r2SCAN gives tin-119 Mössbauer spectra of Sn2PtPdSr in I-4m2 an isomer shift against CaSnO3 or SnO2 (Sn) of 1.82 mm/s, a quadrupole splitting (Sn) of -0.78 mm/s, a field gradient Vzz (Sn) of 9.23 ×10²¹ V/m² and a field gradient's asymmetry (Sn) of 0.32. rMS-RPBEl gives the (100) surface of Hf2TaSi2 in P4/mbm (10.2 Å film) a calculated band gap of 0.00 eV. r2SCAN predicts that Al2BeTe3Se in P1 (-1.5% uniaxial deformation along [100]) has a lowest optical phonon at the zone centre (negative if imaginary) of 78.06 cm⁻¹, a mean electronic relative permittivity of 6.796 and a long-wavelength refractive index (mean over directions) of 2.607. r2SCAN gives a (001) slab of NpAsS in P21/m (terminated by S over Np) a moment within spheres of topmost atoms (Np) of 3.66 μB. HSE06 gives MgSiAsP in Cc a calculated least direct gap of 1.86 eV, a calculated band gap with spin-orbit coupling of 1.84 eV, a density of 2.98 g/cm³ and an energy above competing phases of 3 meV/atom. r2SCAN+rVV10 gives amorphous Si54La39Mg7 oxide (remark: a learned potential made the glass) a density of 4.308 g/cm³, a Young's modulus of 77.778 GPa, a mean coordination of the cations of 5.384, a mean bond length of 2.129 Å and a formation energy of -3.331 eV/atom. r2SCAN gives CsSc3(SeO3)2F6 in P-3m1 an electrons per atom (filled shells, O 2p) of 4.9, a band centre from the valence band top (filled shells, O 2p) of -2.16 eV, an electrons per atom (filled shells, F 2p) of 5.6 and a band centre from the valence band top (filled shells, F 2p) of -3.53 eV. r2SCAN with spin–orbit coupling predicts that Ta2Fe3Ir in P63/mmc has a magnetic anisotropy constant of -8.08 MJ/m³ and a magnetic anisotropy energy of -1.4 meV per magnetic atom. r2SCAN+rVV10 gives C14H16B2F4N4 in P21/c a volume of 8.9 Å³/atom. optB88-vdW gives Nb2Zr2CB3 in Cmmm a calculated band gap of 0.00 eV. vdW-DF3-opt2 gives beta-YDS in C2/m (under biaxial strain of +1.5% in the (100) plane, other dimensions fixed) an energy relative to the unstrained cell of 5.047 meV/atom and a mean in-plane stress, positive in tension of 4.181 GPa. optB88-vdW predicts that GeS (germanium monosulfide) in Pmn21 has a volume of 22.1 Å³/atom. In experiments on GeS (Pnma), the volume is 20.54 Å³/atom (diffraction). r2SCAN predicts that Na2CuRhO4 in P2/m has a volume of 10.4 Å³/atom. r2SCAN gives Mg4NF5 in C2/m (at T = 300 K) a cubic forces at classical thermal displacements percent of harmonic of 16, a four phonon percent of heat carrying phonons scattering of 23 and a tunnelling percent of conductivity of 24. r2SCAN gives Al3FeY in Pnma a volume of 17.9 Å³/atom. r2SCAN predicts that Ag2Ni2La3Si4 in Immm has a formation energy of -0.67 eV/atom. r2SCAN+rVV10 gives the (001) surface of PrAuSb2 in P4/nmm (ending in 2 Sb over Pr and, on the other side, ending in Pr over Sb) a mean surface energy of 1.09 J/m² and a mean tensile surface stress averaged over directions of -0.4 N/m. HSE06 with spin–orbit coupling predicts that the In0.25Ga0.75As0.1875P0.8125/In0.625Al0.375P heterojunction, (001) orientation, at the in-plane lattice constant of GaAs has an electron barrier from the first layer into the second of 0.078 eV, a hole barrier from the first layer into the second of 0.282 eV, a calculated first layer's gap of 1.826 eV and a calculated second layer's gap of 2.185 eV. r2SCAN+rVV10 gives SrO (100) with a BaTe (100) overlayer, fit 2 a work of separation of 0.387 J/m², a shortest distance across of 2.59 Å and an interface dipole of 0.695 eV. r2SCAN predicts that RhNi6Co2 in C2/m has a bulk modulus of 221 GPa. r2SCAN gives a (10-14) slab of NiZr2As2 in P63/mmc (terminated by As over Zr) an outer atoms move out from slab middle (As) of 0.00 Å. r2SCAN+D4 predicts that IrSi3 (iridium trisilicide) in P63mc has a lattice constant a of 4.715 Å and a lattice constant c of 6.345 Å. In the lab, it shows a = 4.35, c = 6.63 Å (hexagonal). rMS-RPBEl predicts that Cu5Rh3 in Cmmm has a density of states within about 0.4 eV of the Fermi level of 1.022 states/eV per atom, a spin polarisation near the Fermi level of -15.58 % and a largest spin moment on one atom of 0.675 μB. PBEsol+DMFT at 600 K, paramagnetic predicts that La2TiN3 in C2/c has a mass enhancement by DMFT of 1.02, an electronic heat capacity coefficient γ by DMFT, per formula unit of 4.6 mJ/(mol K²), an instantaneous local moment by DMFT of 1.36 μB, a lasting local moment by DMFT of 0.06 μB and a paramagnet's gap by DMFT of 0.0 eV.